AgMnTiI6 (P312) by r²SCAN+U+rVV10 => theoretical minimum direct band gap 0.98 eV
1T-SnSSe, atomically thin sheet, 4 layers thick by DFT-LDA => cleavage energy 0.20 J m-2
Si2GeSn (Pmm2), +0.75% biaxial strain parallel to (001) by GFN1-xTB (tight binding) => lowest optical phonon frequency at Γ (imaginary shown as negative) 58.87 cm⁻¹
KGaSbH (Pmn2_1), temperature: 300, bands: hse06, carriers: electrons, doping: 19 by derived from HSE06 and from r²SCAN's bands fitted to HSE06's (with spin-orbit coupling) => theoretical fundamental gap including spin–orbit effects 1.53 eV
ScInGa4Al6N12 (P1) by DFT-LDA => m_e* 0.28 mₑ
yttrium niobate (YNbO4) (Ima2) by r²SCAN+U => mean atomic volume 12.3 Å3/atom [observed: YNbO4 (C2/c): volume = 12.22 Å³/atom (diffraction)]
magnesium tungstate (MgWO4) (C2/m) by r²SCAN+rVV10 => mean atomic volume 13.3 Å3/atom [observed: MgWO4 (P2/c): volume = 10.98 Å³/atom (diffraction)]
potassium hexafluoroantimonate (KSbF6) (Ia-3) by r2SCAN meta-GGA => optical dielectric constant 1.95
Cr3Ir (Pm-3n), no spin by DFT (PBE) => bulk modulus 277 GPa
NaBa2O (Cmme) by r²SCAN+rVV10 => optical transmission window width above the lowest-energy plasmon 0.76 eV, spectral bandwidth of optical hyperbolicity 0.00 eV, C* 19, lightness in CIE L*a*b* colour space 74, redness (a*) 6, color coordinate b* 18
MnAlN2 (I-42d) by r2SCAN meta-GGA => E_form -0.92 eV/atom
CrCl2 (P42/mnm) by time-dependent LDA => main EELS peak energy (TDDFT) 22.0 eV